With r²SCAN+U shifted to the HSE06 gap, we obtain for Ba2CaCoFe2F14 (C2/c) a RI (long-wavelength limit) of 1.56, a clamped-ion dielectric permittivity ε(∞) of 2.44, a n at 589 nm of 1.58, an optical birefringence (λ → ∞) of 0.003, a birefringence at 589 nm of 0.003 and an Abbe value of 51.
Calculations on cubic Rb2AcPuO6 (Fm-3m, no. 225) with DFT (r2SCAN) yield an energy above the ground-state hull of 0.0 meV atom⁻¹, an E_coh of 5.21 eV/atom, a ρ of 6.84 g/cm³ and a formation energy per atom including spin-orbit coupling of -2.740 eV/atom.
With r²SCAN+rVV10 shifted to the HSE06 gap, we obtain for triclinic C26H32N4NiO4P2S4 (P-1, no. 2) a refractive index (589 nm, 40° from c) of 1.72, a refractive index (589 nm, 62° from c) of 1.83 and a refractive index n at 27° from [010] (λ = 589 nm) of 1.94.
With DFT (r2SCAN), we obtain for orthorhombic Cu2Si (Immm, no. 71) a bulk elastic modulus of 148 GPa.
With r²SCAN+rVV10, we obtain for Ca2SiSe4 (Pnma) a G of 16.7 GPa, a Young modulus of 43.9 GPa, a Poisson's ratio ν of 0.32, a ρ of 3.61 g/cm³, an inverse volume compressibility of 38.9 GPa and an AU of 0.48.
Calculations on a sheet of ordered CdS0.5Se0.5 with DFT (r2SCAN) (remark: doubtful) yield an electron affinity of 4.35 eV.
Calculations on orthorhombic Sc6AuIn5 (Cmmm, no. 65) with DFT (r2SCAN) yield a bulk elastic modulus of 77 GPa.
With r²SCAN with HSE06 band edges, we obtain for a S_O center in orthorhombic RbMoO3(IO3) (rubidium molybdenyl iodate) (Pna21, no. 33) (site 4a at 0.22 0.39 0.68, in equilibrium with the phases into which the crystal would decompose) (remark: further charges may be stable) a ΔHf (EF = E_VBM + Eg/2) of 8.59 eV.
Calculations on monoclinic SrTe3O8 (C2/c, no. 15) with DFT (r2SCAN) yield an average volume per atom of 14.5 A^3/atom. When SrTe3O8 (P42/m) is measured, the volume is 13.15 Å³/atom (295 K, diffraction).
With r²SCAN+rVV10, we obtain for monoclinic CdGaCl5 (C2/c, no. 15) an energy above the ground-state hull of 52 meV atom⁻¹, an E_coh of 2.92 eV/atom and a ρ of 3.13 g/cm³.
Calculations on orthorhombic Ba2MgZrSe5 (Cmc21, no. 36) with hybrid DFT (HSE06) yield a theoretical Eg (direct) of 1.54 eV, a theoretical band gap in the presence of spin-orbit coupling of 1.36 eV and a theoretical lowest direct bandgap including spin-orbit interaction of 1.42 eV.
Calculations on a monoclinic Fe6GeB2(110) slab (C2/m, no. 12) (another cut) with DFT (r2SCAN) yield a work function of 4.86 eV.
With r²SCAN+rVV10 with HSE06 band edges, we obtain for Ia-3 Lu2O3(110) on P-43m Cu3TaTe4(110) a hole barrier from Lu2O3 into Cu3TaTe4 of -2.12 eV and an electron barrier from Cu3TaTe4 into Lu2O3 of 1.97 eV.
Calculations on a film of cubic CuAu3(110) on cubic SrF2(110) with r²SCAN+rVV10 (remark: this method failed a lab check: work of separation) yield a work of separation of 0.86 J m-2.
Calculations on holes in ThSe2 (Pnma) with HSE06+SOC yield a S at carrier concentration 1e+18 cm⁻³ and T = 600 K of 564 uV/K, a S at carrier concentration 1e+19 cm⁻³ and T = 600 K of 371 uV/K, a S at carrier concentration 1e+20 cm⁻³ and T = 600 K of 207 uV/K and a S at carrier concentration 1e+21 cm⁻³ and T = 600 K of 83 uV/K.
Calculations on La8As3SeS4 (R-3m) with r²SCAN+rVV10 (remark: metallic, and in good metals electrons carry most of the heat) yield a r²SCAN Wiedemann-Franz electronic thermal conductivity κel at 300 K of 27 W m-1 K-1, a ratio of bulk modulus to shear modulus of 1.77, a compressional wave velocity of 4.85 km s⁻¹, a transverse wave speed cT of 2.75 km s⁻¹, an average acoustic velocity of 3.06 km s⁻¹, a T_Debye of 303 K and an amorphous limit of the lattice thermal conductivity of 0.64 W m-1 K-1.
Calculations on rutile nickel fluoride with r²SCAN+U shifted to the HSE06 gap yield a no(589 nm) of 1.56 and a n (E ∥ c, λ = 589 nm) of 1.58. Measurements on NiF2 (P42/mnm) find a refractive index of 1.526 (tetragonal, at 589 nm, in the basal plane) and a refractive index of 1.561 (at 589 nm, along c).
Calculations on Sc3N2 (P-3m1) with DFT (LDA) yield a ΔEf of -1.92 eV/atom.
Calculations on La2Pt3AgAs4 (P-4m2) with DFT (r2SCAN) yield an average volume per atom of 20.2 A^3/atom.
With hybrid DFT (HSE06), we obtain for orthorhombic Pt3Cu3Ga2 (Pmmm, no. 47) (on the lattice of Ag3Cu3Ga2) a density of states within about 0.2 eV of the Fermi energy of 0.219 states/eV per atom, a GH of 39.08 GPa, a polycrystalline Young's modulus (Hill) of 104.5 GPa, a Poisson's ratio (Voigt–Reuss–Hill average) of 0.337, a polycrystalline longitudinal sound velocity of 3.539 km s⁻¹ and a polycrystalline shear wave velocity of 1.756 km s⁻¹.
With r²SCAN+SOC, we obtain for η-carbide-type Mo3Co3N a spin part of the magnetisation of 0.84 T.
Calculations on a V_N center in trigonal ordered Ga0.5Al0.5N (P3m1, no. 156) (site 1b at 1/3 2/3 0.87) with r²SCAN with HSE06 band edges yield a PL FWHM (300 K, hole capture, initial charge 0) of 0.54 eV.
Calculations on non-crystalline Ge-Ti-Si-Ta-O (cation ratio Ge:Ti:Si:Ta = 33:27:24:16) with r²SCAN+rVV10 (remark: a learned potential made the glass) yield a mass density of 3.894 g/cm³, a Young modulus of 54.284 GPa, an average cation coordination number of 4.446, an avg. bond length of 1.786 Å and an energy of formation from the elements of -2.632 eV/atom.
With r²SCAN+rVV10 shifted to the HSE06 gap, we obtain for alpha-Hf(HPO4)2·H2O a RI (long-wavelength limit) of 1.62, a clamped-ion dielectric permittivity ε(∞) of 2.62, a n at 589 nm of 1.63, an optical birefringence (λ → ∞) of 0.023, a birefringence at 589 nm of 0.024 and an Abbe value of 69.
Calculations on Fm-3m HfO2(110) on Cmc21 Si2N2O(110) with r²SCAN+rVV10 yield a work of separation of 2.81 J m-2, a shortest interatomic distance across the interface of 1.63 Å and an interface dipole barrier of -1.05 eV.
Calculations on UMn4Al8 (I4/mmm) with DFT (r2SCAN) yield a magnetic moment per atom of 0.62 Bohr magnetons per atom.
With DFT (r2SCAN), we obtain for ferrite (iron) a ΔEf of 0.00 eV/atom.
Calculations on sulvanite-type copper niobium selenide with DFT (r2SCAN) yield a mean atoms-in-molecules (AIM) basin volume for Cu of 15.0 Å3, a mean atoms-in-molecules (AIM) basin volume for Nb of 14.0 Å3 and a mean atoms-in-molecules (AIM) basin volume for Se of 30.6 Å3.
Calculations on cobaltite (cobalt sulfarsenide) with DFT (r2SCAN) yield a mean Bader effective charge QB of Co of 0.44 e, a mean Bader effective charge QB of As of 0.17 e and a mean Bader effective charge QB of S of -0.60 e.
Calculations on 1L MoS2 contacted by Ir(110) with r²SCAN+rVV10 yield a work of adhesion W_adh for rigid separation of 1.94 J m-2, a vertical distance between the monolayer and the surface of 2.15 Å and a work function Φ of the contact of 4.88 eV.
Calculations on a rhombohedral ordered Hg0.75Zn0.25Te(11-20) slab (R3m, no. 160) (9.1 Å film) with PBEsol+D3 (remark: doubtful: it includes the strain energy of another functional's geometry) yield a surface energy γ of 0.42 J m-2.
Calculations on orthorhombic Ag2(BF4)F2 (Pmc21, no. 26) with DFT (r2SCAN) yield a spin polarisation of the current of -100 %.